## α-WC, -1.5% biaxial strain parallel to (11-20)
HSE06 results
cell volume per atom: 10 Å3/atom
observed: unstrained WC (P-6m2): volume = 10.38 Å³/atom (diffraction)

## LaSeS (space group I4/mmm, no. 139)
r²SCAN results
compression modulus: 78 GPa

## RbURuO6 (space group Imma)
r²SCAN results
shortest Ru–O distance: 1.87 Å
shortest U–O distance: 2.05 Å
shortest Rb–O distance: 3.17 Å

## Rb4Tl3AgBr8 (space group R-3m, no. 166)
r2SCAN+rVV10 results
electric field gradient Vzz at Tl: 3.72 ×10²¹ V/m²
Tl quadrupolar asymmetry parameter ηQ: 0.76
electric field gradient Vzz at Ag: 0.74 ×10²¹ V/m²
Ag quadrupolar asymmetry parameter ηQ: 0.01

## Ca2LaMoO6 (space group P-1, no. 2)
r2SCAN+U results
stiffness coefficient c45: 1.1 GPa
stiffness coefficient c46: -8.4 GPa
stiffness coefficient c56: 0.5 GPa

## Ba8In8O19 (space group Cm), N on O's site, site 4b at 0.22 0.11 0.26
r2SCAN with HSE06 band edges results
ZPL energy for hole capture by the -1 charge state: 1.36 eV
Franck-Condon shift dFC for capture of a hole by a center of charge -1: 0.72 eV
average phonon energy for hole capture in charge state -1: 40 meV
lower limit on the Huang–Rhys factor for hole capture by a center of charge -1: 17.9
classical NMP hole-capture barrier (initial charge state -1): 0.14 eV
emission maximum assuming radiative hole capture by a center of charge -1: 0.64 eV

## Hg2NiTeO6 (space group R-3)
r2SCAN+U results
electric field gradient Vzz at Ni: -0.45 ×10²¹ V/m²
Ni quadrupolar asymmetry parameter ηQ: 0.08
absolute value of eQV_zz/h at the nickel nucleus: 1.77 MHz
maximum nickel nuclear quadrupole resonance (NQR) frequency: 0.884 MHz
electric field gradient Vzz at Te: -0.42 ×10²¹ V/m²
Te quadrupolar asymmetry parameter ηQ: 0.01

## VPtGa2 (space group P4/mmm)
PET-OMat-S (machine-learned potential) results
Voigt–Reuss–Hill shear modulus: 39.41 GPa
Hill-averaged Young's modulus: 108.6 GPa
C11: 256.8 GPa
C12: 58.91 GPa
C13: 124.9 GPa
C33: 197.0 GPa

## Ca2PtSnO6 (space group P2_1/c, no. 14), V_Sn defect
r2SCAN with HSE06 band edges results
unpaired-electron count n_unp at a net charge of -3: 1
unpaired-electron count n_unp at a net charge of -4: 0.00

## Ba3Mg2As4 (space group C2/m), Sr substituting for Ba (6-fold site), 1 in 12
MACE-MPA-0 (machine-learned potential) results
substitution energy E_sub: 0.0 eV

## ordered Hf0.5Zr0.5O2 (space group Pc, no. 7), (V_Hf + Ta_Hf) complex, ordered alloy
r²SCAN results
remark: Ta_Hf–v_Hf(-5) may not be converged; v_Hf can rearrange into a lower defect
binding energy of the complex ((Ta_Hf–V_Hf) (q = -5) formed from Ta_Hf (q = -1) + V_Hf (q = -4), isolated defects minus complex): -0.18 eV

## RuFe2ZnC (space group P4/mmm, no. 123)
PBEsol results
DOS within ~0.2 eV of EF: 0.670 states/eV per atom
electron spin polarization in an energy window around EF: -48.67 %
Voigt–Reuss–Hill shear modulus: 115.0 GPa
Hill-averaged Young's modulus: 296.0 GPa
C11: 426.8 GPa
C12: 126.4 GPa

## VOs3B4 (space group P-6m2, no. 187)
r²SCAN results
cell volume per atom: 10 Å3/atom

## C2H2AgN3 (space group P-1, no. 2)
r2SCAN+rVV10 results
⟨V_Bader⟩(Ag): 22.2 Å3
⟨V_Bader⟩(C): 8.1 Å3
⟨V_Bader⟩(N): 12.6 Å3
⟨V_Bader⟩(H): 7.1 Å3

## Hg4Te3Se (space group Pmn21)
r2SCAN + spin-orbit coupling results
remark: The undoped crystal's own electrons and holes change the coefficient by 10 μV/K or more up to 10¹⁹ per cm³ at 300 K, up to 10²⁰ at 600 K and up to 10²⁰ at 900 K, and the second set's often at heavier doping and lower temperature too. Those values, of which some even have their sign reversed, hang on the gap, and on giving electrons and holes the same relaxation time. r2SCAN usually makes a gap too narrow. HSE06 gives these bands no gap
intrinsic electrical conductivity in the a direction divided by the relaxation time at 300 K: 0.67 ×10¹⁸ per Ω m s
intrinsic electrical conductivity in the a direction divided by the relaxation time at 600 K: 1.9 ×10¹⁸ per Ω m s
intrinsic electrical conductivity in the a direction divided by the relaxation time at 900 K: 3.2 ×10¹⁸ per Ω m s
σbb/τ at zero doping and T = 300 K: 0.63 ×10¹⁸ per Ω m s
σbb/τ at zero doping and T = 600 K: 1.8 ×10¹⁸ per Ω m s
σbb/τ at zero doping and T = 900 K: 3.2 ×10¹⁸ per Ω m s

## NdN(100)/Ba2CaWO6(001) heterointerface
r2SCAN+rVV10 with HSE06 band edges results
remark: 4f levels left out
valence-band edge of the film above that of the substrate: 1.59 eV
conduction-band edge of the film above that of the substrate: -2.16 eV

## PSe (space group P2_1/c, no. 14), (1 0 0)-oriented surface, Se-terminated, with 2 P beneath, from the bulk band edges
r2SCAN+rVV10 results
surface electron affinity χ: 3.6 eV

## Ni3(SeO3)3·H2O (space group P-1)
r2SCAN+U results
conduction-band effective mass at 13° from [11−1]: 12 m0
conduction-band effective mass at 23° from [1−10]: 33 m0

## Lu2Sn2O7 (space group Fd-3m, no. 227)
GW (G0W0 from r2SCAN) results
calculated direct gap Eg^dir: 5.00 eV
quasiparticle weight at the valence band maximum: 0.78
Z(CBM): 0.84
calculated electronic band gap Eg with SOC included: 4.98 eV
calculated SOC-corrected minimum direct gap: 4.98 eV

## GaAlO3 (space group R32, no. 155), N_O defect, 9e site (0.71, 0, 0.5)
r2SCAN with HSE06 band edges results
remark: further charges may be stable
ZPL of the conduction-band-to-defect transition (initial charge state 0): 3.41 eV
structural relaxation energy after a defect of charge 0 captures an electron: 1.33 eV
mean phonon energy ħω for electron capture at q = 0: 68 meV
lower limit on the Huang–Rhys factor for electron capture by a center of charge 0: 19.7
classical CC-diagram barrier to nonradiative electron trapping by a defect of charge 0: 0.81 eV
emission peak energy for radiative electron capture in charge state 0: 2.08 eV

## LiFeV(PO4)2F2 (space group P1, no. 1)
HSE06 results
max. abs. magnetic moment per Fe atom (within atomic spheres): 4.09 Bohr magnetons
max. abs. magnetic moment per V atom (within atomic spheres): 0.78 Bohr magnetons

## CsBrF4 (space group C2/c, no. 15)
r²SCAN results
r2SCAN Eg w/o SOC: 4.05 eV

## CdAsP (space group I212121)
r²SCAN results
compression modulus: 48 GPa

## Ti8S3 (space group C2/m, no. 12), (0 0 1)-oriented surface, S-terminated, with Ti beneath and, on the other side, S-terminated, with Ti and Ti beneath
r²SCAN results
mean surface energy γ: 1.78 J m⁻²
mean direction-averaged surface stress (tensile positive): 1.0 N/m